As measured, unstrained ZnS (F-43m) has a highest zone-centre phonon of 277 cm⁻¹ (Raman scattering at room temperature). When cubic ZnS (ε_biax = -1.5% in the (001) plane) is calculated with DFT (PBEsol) (remark: without LO-TO splitting), the highest phonon wavenumber at q = 0 (without LO–TO splitting) is 290 cm^-1. We ran r2SCAN meta-GGA on HfMoN2 [P-6m2] (remark: without LO-TO splitting) and found that its highest phonon wavenumber at q = 0 (without LO–TO splitting) is 552 cm^-1. When Sb2Se2S [P21/m] is calculated with r2SCAN meta-GGA (remark: without LO-TO splitting), the highest phonon wavenumber at q = 0 (without LO–TO splitting) is 332 cm^-1. When B2 CaPd is calculated with DFT (PBEsol) (remark: without LO-TO splitting), the highest phonon wavenumber at q = 0 (without LO–TO splitting) is 162 cm^-1. We ran MACE-MPA-0 (machine-learned potential) on LiAgO [F-43m] (remark: without LO-TO splitting) and found that its highest phonon wavenumber at q = 0 (without LO–TO splitting) is 256 cm^-1. When B2 PdBe is calculated with PET-OMAD-S (machine-learned potential) (remark: without LO-TO splitting), the highest phonon wavenumber at q = 0 (without LO–TO splitting) is 381 cm^-1. We ran r2SCAN+rVV10 on Bi4O7 [Pnma] (remark: without LO-TO splitting) and found that its highest phonon wavenumber at q = 0 (without LO–TO splitting) is 652 cm^-1. We ran DFT (PBE) on hcp Re [P63/mmc] (-2.4% biaxial strain in the (0001) plane) (remark: without LO-TO splitting) and found that its highest phonon wavenumber at q = 0 (without LO–TO splitting) is 125 cm^-1. When Os [P63/mmc] is calculated with DFT (PBEsol) (remark: without LO-TO splitting), the highest phonon wavenumber at q = 0 (without LO–TO splitting) is 222 cm^-1. As measured, KCl (Fm-3m) has a highest zone-centre phonon of 145.4 cm⁻¹. When B2 KCl is calculated with DFT (PBE) (remark: without LO-TO splitting), the highest phonon wavenumber at q = 0 (without LO–TO splitting) is 98 cm^-1. When Ir2Sb [Fm-3m] is calculated with DFT (PBE) (remark: without LO-TO splitting), the highest phonon wavenumber at q = 0 (without LO–TO splitting) is 217 cm^-1. Measurements on Li2S (Fm-3m) find a highest zone-centre phonon of 373 cm⁻¹ (powder, Raman spectroscopy). When antifluorite Li2S [Fm-3m] is calculated with DFT (PBEsol) (remark: without LO-TO splitting), the highest phonon wavenumber at q = 0 (without LO–TO splitting) is 386 cm^-1. When PtCu3 [Pm-3m] (ε_biax = +1.5% in the (111) plane) is calculated with DFT (PBE) (remark: without LO-TO splitting), the highest phonon wavenumber at q = 0 (without LO–TO splitting) is 217 cm^-1. When CaBe2As2 [P-3m1] is calculated with DFT (PBEsol) (remark: without LO-TO splitting), the highest phonon wavenumber at q = 0 (without LO–TO splitting) is 469 cm^-1. When TiSiC2 [P3m1] is calculated with DFT (PBEsol) (remark: without LO-TO splitting), the highest phonon wavenumber at q = 0 (without LO–TO splitting) is 722 cm^-1. We ran PET-OMat-S (machine-learned potential) on CoCuGa2 [Fm-3m] (remark: without LO-TO splitting) and found that its highest phonon wavenumber at q = 0 (without LO–TO splitting) is 190 cm^-1. When Zn4TeS3 [I-42m] is calculated with r2SCAN meta-GGA (remark: without LO-TO splitting), the highest phonon wavenumber at q = 0 (without LO–TO splitting) is 311 cm^-1. When B2NP [Cm] is calculated with GFN1-xTB (tight binding) (remark: without LO-TO splitting), the highest phonon wavenumber at q = 0 (without LO–TO splitting) is 994 cm^-1. Experiment gives CdGa2Te4 (I-4) a highest zone-centre phonon of 234 cm⁻¹ (Raman scattering). We ran r2SCAN+rVV10 on defect chalcopyrite CdGa2Te4 (remark: without LO-TO splitting) and found that its highest phonon wavenumber at q = 0 (without LO–TO splitting) is 217 cm^-1. When TiWCuNi [F-43m] is calculated with DFT (PBEsol) (remark: without LO-TO splitting), the highest phonon wavenumber at q = 0 (without LO–TO splitting) is 224 cm^-1. We ran r2SCAN meta-GGA on TiRhAl2 [P3m1] (remark: without LO-TO splitting) and found that its highest phonon wavenumber at q = 0 (without LO–TO splitting) is 351 cm^-1. When CsLaO2 [P63/mmc] is calculated with HSE06 hybrid DFT (remark: without LO-TO splitting), the highest phonon wavenumber at q = 0 (without LO–TO splitting) is 439 cm^-1. When NaCdP [P63/mmc] is calculated with r2SCAN+rVV10 (remark: without LO-TO splitting), the highest phonon wavenumber at q = 0 (without LO–TO splitting) is 289 cm^-1. We ran DFT (PBEsol) on ScAgSe2 [P-3m1] (ε_biax = +1.5% in the (0001) plane) (remark: without LO-TO splitting) and found that its highest phonon wavenumber at q = 0 (without LO–TO splitting) is 253 cm^-1. We ran r2SCAN meta-GGA on K3Bi2(PO4)3 [C2/c] (remark: without LO-TO splitting) and found that its highest phonon wavenumber at q = 0 (without LO–TO splitting) is 1085 cm^-1. We ran PET-OMAD-S (machine-learned potential) on Li2AuIn [F-43m] (remark: without LO-TO splitting) and found that its highest phonon wavenumber at q = 0 (without LO–TO splitting) is 356 cm^-1. As measured, unstrained CsO (Immm) has a highest zone-centre phonon of 742.5 cm⁻¹ (powder, Raman). When CsO [Immm] (ε_biax = +2.4% in the (001) plane) is calculated with DFT (PBEsol) (remark: without LO-TO splitting), the highest phonon wavenumber at q = 0 (without LO–TO splitting) is 830 cm^-1. When CdAu3 [Pm-3m] is calculated with DFT (PBEsol) (remark: without LO-TO splitting), the highest phonon wavenumber at q = 0 (without LO–TO splitting) is 148 cm^-1. We ran vdW-DF-cx on rock-salt HfC [Fm-3m] (remark: without LO-TO splitting) and found that its highest phonon wavenumber at q = 0 (without LO–TO splitting) is 460 cm^-1. We ran PET-OMAD-S (machine-learned potential) on sulvanite Cu3NbTe4 [P-43m] (remark: without LO-TO splitting) and found that its highest phonon wavenumber at q = 0 (without LO–TO splitting) is 256 cm^-1. We ran DFT (PBEsol) on Ti2NbCN2 [I4mm] (remark: without LO-TO splitting) and found that its highest phonon wavenumber at q = 0 (without LO–TO splitting) is 672 cm^-1. We ran r2SCAN+rVV10 on Cs2Pd3Te4 [Fmmm] (remark: without LO-TO splitting) and found that its highest phonon wavenumber at q = 0 (without LO–TO splitting) is 213 cm^-1.